Benchmark for U2AsN2 (P-3m1)

Lattice constant a. In the lab it is 3.833 Å (X-ray diffraction) and 3.83 Å (Ce2O2S type, neutron diffraction). Calculations give 3.776 Å with PBEsol.

Lattice constant c. Measurements give 6.737 Å (X-ray diffraction) and 6.739 Å (Ce2O2S type, neutron diffraction). Calculations give 6.643 Å with PBEsol.